Calculated properties

formula, space group, case, functional, result
Mg3Pd4Bi, R-3m, -, r²SCAN, redness a* less yellowness b* -0.8
cubic antiperovskite K3OBr, -, -, r2SCAN+rVV10, shear modulus 15.2 GPa; Young's modulus 37.7 GPa; Poisson ratio 0.24; density 2.59 g/cm³; hydrostatic bulk modulus 24.3 GPa; universal anisotropy index 0.69
Ba3Sb2S7, C2/c, -, r2SCAN+rVV10, bulk over shear modulus 1.60; longitudinal sound speed 3.56 km/s; transverse sound speed 2.08 km/s; mean sound speed 2.30 km/s; Debye temperature 223 K; minimum lattice thermal conductivity 0.46 W/(m K)
Cu2TeSe, R3m, -, r²SCAN, "electrons per atom (filled shells, Se 4p) 4.8; band centre from the Fermi level (filled shells, Se 4p) -3.19 eV"
Sr2PdPt4Si3, P-4m2, -, HSE, theoretical band gap 0.00 eV
Ca3Co4Sn13, Pm-3n, -, r²SCAN, highest phonon frequency 233 cm-1; mean phonon frequency 126 cm-1; Debye temperature of the mean phonon frequency 242 K; widest phonon gap 7 cm-1; zero point energy 23.4 meV/atom; isochoric specific heat at 298 K 0.253 J/(g K)
CuAlTeS, Cc, -, r2SCAN+rVV10, theoretical band gap 1.81 eV
Sr2YScPt4Zn2, C222, -, AM05, volume 21.4 Å³ per atom
RuCo4Ni3, Pmmm, "neutral Co vacancy (next to 4 Co, 6 Ni and 2 Ru), 32-atom cell", GGA-PBEsol, density of states within about 0.4 eV of the Fermi level 1.427 states/eV per atom; spin polarisation near the Fermi level -27.03 %; net spin moment of the cell 30.36 μB; largest spin moment on one atom 1.751 μB
Zr2NbSe6, C2/m, "two-dimensional crystal, 1-layer", r2SCAN+D3(BJ), density of states within about 0.2 eV of the Fermi level 0.362 states/eV per atom
Lu2MgS4 thiospinel, -, -, "an estimate of Ce³⁺'s light (PBEsol ΔSCF and a learned potential's force constants, scaled to measurement)", estimated energy of Ce³⁺'s 5d-4f emission 2.14 eV
C8H6O4, P-1, -, r2SCAN+rVV10, mean electron effective mass 3.80 electron masses
CsLi2Br2Cl, Cmcm, -, r2SCAN+rVV10, energy above hull 21 meV/atom; cohesive energy 3.34 eV/atom; density 3.33 g/cm³
Ti2ZnAl, P4/mmm, -, GGA-PBEsol, elastic constant C13 99.24 GPa; elastic constant C33 166.3 GPa; elastic constant C44 113.3 GPa; Drude plasma energy (mean over directions) 4.107 eV; Drude plasma energy (in the basal plane) 4.514 eV; Drude plasma energy (along c) 3.138 eV
Li2TiO2, P2_1/m, -, r²SCAN, density 3.60 g/cm³; cohesive energy 4.89 eV/atom
AgMoCl4, C2/c, -, r2SCAN+U+rVV10, formation energy -1.05 eV per atom